## LiGeSbO$_{4}$ [P2$_{1}$]
r2SCAN+U results
volume: 14.6 Å³ per atom

## FeCoO$_{2}$ (iron cobalt oxide) [P3m1], under uniaxial strain of +0.75% in the [0001] direction
DFT (PBEsol) results
remark: doubtful
uniaxial stress, positive in tension: 0.511 GPa

## w-boron nitride, under uniaxial strain of -3% in the [0001] direction
r2SCAN meta-GGA results
volume: 5.7 Å³ per atom
observed: unstrained BN (F-43m): volume = 5.91 Å³/atom (diffraction)

## corundum-type In2O3 [R-3c]
DFT (PBE) results
calculated smallest direct gap: 1.237 eV
observed: In2O3 (cubic, Ia-3): band gap = 2.8 eV